First-principles data

Measurements on Be2B (Fm-3m) find a shear modulus of 123 GPa (ceramic, ultrasonic velocity). Within vdW-DF-cx, antifluorite Be$_{2}$B (space group Fm$\bar{3}$m) is found to have a polycrystalline shear modulus G of 113 GPa, a Young's modulus (isotropic average) of 268 GPa, an isotropic Poisson ratio ν of 0.186, an elastic stiffness constant C$_{11}$ of 257 GPa, an elastic stiffness constant C$_{12}$ of 84.7 GPa and an elastic stiffness constant C$_{13}$ of 84.7 GPa.
Measurements on MgCO3 (R-3c) find a shear modulus of 68 GPa (Voigt-Reuss-Hill average of ultrasonic constants), a Young's modulus of 169.7 GPa (magnesite), a Poisson's ratio of 0.25, a C11 of 259 GPa (magnesite, 298 K), a C12 of 75.6 GPa (magnesite) and a C13 of 59.6 GPa (Brillouin spectroscopy). Within revTPSS, magnesite (MgCO3) (space group R-3c) is found to have a polycrystalline shear modulus G of 67.6 GPa, a Young's modulus (isotropic average) of 168 GPa, an isotropic Poisson ratio ν of 0.245, an elastic stiffness constant C$_{11}$ of 254 GPa, an elastic stiffness constant C$_{12}$ of 72.2 GPa and an elastic stiffness constant C$_{13}$ of 56.6 GPa.
In the lab, YMg (Pm-3m) shows a shear modulus of 26.8 GPa (Voigt average from measured stiffnesses), a C11 of 53.3 GPa and a C12 of 36.4 GPa. B2 YMg (space group Pm$\bar{3}$m) was studied in hybrid DFT (HSE06), where its polycrystalline shear modulus G equals 27.0 GPa, its Young's modulus (isotropic average) equals 67.4 GPa, its isotropic Poisson ratio ν equals 0.247, its elastic stiffness constant C$_{11}$ equals 60.9 GPa, its elastic stiffness constant C$_{12}$ equals 36.3 GPa and its elastic stiffness constant C$_{13}$ equals 36.3 GPa.
Experimentally, Mg (P63/mmc) has a shear modulus of 16.7 GPa (polycrystal, 99.9+% purity), a Young's modulus of 45 GPa (hexagonal), a Poisson's ratio of 0.291 (293 K, isotropic aggregate), a C11 of 58.5 GPa (single crystal, 298 K, adiabatic), a C12 of 26.2 GPa (hcp, single crystal, 298 K) and a C13 of 21.7 GPa (experimental value quoted from the AIP Handbook). hcp Mg (space group P63/mmc) was studied in r2SCAN+rVV10, where its polycrystalline shear modulus G equals 22.6 GPa, its Young's modulus (isotropic average) equals 57.0 GPa, its isotropic Poisson ratio ν equals 0.264, its elastic stiffness constant C$_{11}$ equals 69.9 GPa, its elastic stiffness constant C$_{12}$ equals 30.1 GPa and its elastic stiffness constant C$_{13}$ equals 21.4 GPa.
Measurements on BaClF (P4/nmm) find a C11 of 71.9 GPa (sound velocities), a C12 of 28.2 GPa (sound velocities) and a C13 of 31.9 GPa (sound velocities). Within LAK, matlockite-type BaClF is found to have a polycrystalline shear modulus G of 21.2 GPa, a Young's modulus (isotropic average) of 55.8 GPa, an isotropic Poisson ratio ν of 0.316, an elastic stiffness constant C$_{11}$ of 81.2 GPa, an elastic stiffness constant C$_{12}$ of 28.9 GPa and an elastic stiffness constant C$_{13}$ of 41.2 GPa.
In the lab, TiSe2 (P-3m1) shows a C11 of 120 GPa (trigonal, single crystal, inelastic neutron scattering) and a C12 of 42 GPa (trigonal, single crystal, inelastic neutron scattering). Within LAK, 1T-TiSe$_{2}$ is found to have a polycrystalline shear modulus G of 18.5 GPa, a Young's modulus (isotropic average) of 46.1 GPa, an isotropic Poisson ratio ν of 0.250, an elastic stiffness constant C$_{11}$ of 111 GPa, an elastic stiffness constant C$_{12}$ of 25.0 GPa and an elastic stiffness constant C$_{13}$ of 9.6 GPa.
As measured, B6 Eu1 (Pm-3m) has a C11 of 415 GPa (single crystal, 200 K, ultrasonic) and a C12 of 42 GPa (single crystal, 200 K, ultrasonic). B6 Eu1 (space group Pm$\bar{3}$m) was studied in revPBE, where its polycrystalline shear modulus G equals 103 GPa, its Young's modulus (isotropic average) equals 250 GPa, its isotropic Poisson ratio ν equals 0.216, its elastic stiffness constant C$_{11}$ equals 421 GPa, its elastic stiffness constant C$_{12}$ equals 9.3 GPa and its elastic stiffness constant C$_{13}$ equals 9.3 GPa.